Computed values

Crystal	Space group	Theory	Result	experiment
Mg31ZnO32	No. 221	r2SCAN	direction-averaged coefficient of linear thermal expansion (CLTE) at 300 K 10.8 ppm/°C; mean coefficient of linear thermal expansion from 300 to 1000 K 13.1 ppm/°C; full-QHA average linear expansion coefficient α at 300 K 11.3 ppm/°C; mode-averaged Grüneisen parameter ⟨γ⟩ at T = 300 K 1.59; isochoric temperature derivative of pressure at 300 K 5.2 MPa/K; ZPE-induced relative change in equilibrium volume 1.15 % of volume	-
orthorhombic PdSi	-	r2SCAN	direction-averaged coefficient of linear thermal expansion (CLTE) at 300 K 10.0 ppm/°C; full-QHA average linear expansion coefficient α at 300 K 10.6 ppm/°C; mode-averaged Grüneisen parameter ⟨γ⟩ at T = 300 K 1.84; isochoric temperature derivative of pressure at 300 K 4.7 MPa/K; ZPE-induced relative change in equilibrium volume 0.49 % of volume; equilibrium volume at 300 K 14.92 Å³/atom	linear thermal expansion coefficient 16 10⁻⁶/K, volume 14.65 Å³/atom (diffraction)